Computed values

Within r2SCAN meta-GGA, NaSb3O8 in P-62m is found to have a mean atomic volume of 11.2 Å³/atom. HgTl2O2 in I4/mmm was studied in r²SCAN+rVV10, where its mean atomic volume equals 21.0 Å³/atom. Within r²SCAN+rVV10, Mg2CaTeO6 in R3 is found to have a mean atomic volume of 11.3 Å³/atom. rock-salt NaCl in Fm-3m (+0.75% biaxial strain in the (001) plane) was studied in r2SCAN meta-GGA, where its mean atomic volume equals 22.2 Å³/atom. In experiments on unstrained NaCl (Fm-3m), the volume is 22.19 Å³/atom (diffraction). vacancy-ordered double perovskite PbCs2Cl6 in Fm-3m was studied in PET-OMAD-S (machine-learned potential), where its mean atomic volume equals 31.5 Å³/atom. Experiment gives it a volume of 31.38 Å³/atom (diffraction). stannite CdCu2SiTe4 in I-42m was studied in r2SCAN meta-GGA, where its mean atomic volume equals 28.0 Å³/atom. Within BLYP, B1 ZrC (+1.5% biaxial strain in the (001) plane) is found to have a mean atomic volume of 13.8 Å³/atom. Experiment gives unstrained ZrC (Fm-3m) a volume of 12.98 Å³/atom (298 K, diffraction). Within r2SCAN meta-GGA, W8Os2C9 in R-3m is found to have a mean atomic volume of 10.6 Å³/atom. SnAuLaBa in F-43m was studied in DFT (PBE), where its mean atomic volume equals 32.3 Å³/atom. CdBeSeTe in Pmm2 was studied in DFT (PBEsol), where its mean atomic volume equals 24.8 Å³/atom. ordered K0.75Li0.25Br in Pm-3m was studied in DFT (PBEsol), where its mean atomic volume equals 32.0 Å³/atom. Al2InPAs2 in P3m1 (-0.75% uniaxial strain along [1-100]) was studied in PET-OMat-S (machine-learned potential), where its mean atomic volume equals 24.3 Å³/atom.